Simulation summary

| compound | space group | system | theory | remark | computed band gap [eV] | lab value |
|---|---|---|---|---|---|---|
| rhombohedral Se2Ta | R-3m, no. 166 | +0.8% uniaxial deformation along [1-100] | MS1 | - | 0.00 | unstrained Se2Ta (phase not stated): band gap = 0 eV (a metal, no gap) |
| Mn3Bi2Se2 | C2/m | - | HSE06 | - | 0.00 | - |
| LiEuPSe4 | Ama2 | - | B3LYP | - | 2.22 | band gap = 2.0 eV |
| monoclinic AgBr6GdNa2 | P21/c, no. 14 | - | HSE06 | - | 4.22 | - |
| tetragonal Pt6ScZn | P4/mmm, no. 123 | - | WC | - | 0.00 | - |
| orthorhombic perovskite GeO3Zn | - | - | HSE06 | - | 4.06 | - |
| Nb2TiSnS8 | P-1 | - | HSE06+D3(BJ) | - | 0.00 | - |
| tetragonal Cl5Cs3Mn | I4/mcm, no. 140 | - | HSE06 | - | 5.80 | - |
| orthorhombic Ga3In2P3Se3 | Pmm2, no. 25 | - | HISS | - | 1.84 | - |
| orthorhombic IrNiPtV | Pmmm, no. 47 | - | PBEsol+SOC | - | 0.00 | - |
| chalcopyrite GeMnP2 | - | - | HSE06+D3 | D3 may have made this false | 1.92 | - |
| tetragonal BeTe4Zn3 | I-42m, no. 121 | (001) plane strained biaxially by -1% | PBEsol | - | 1.78 | - |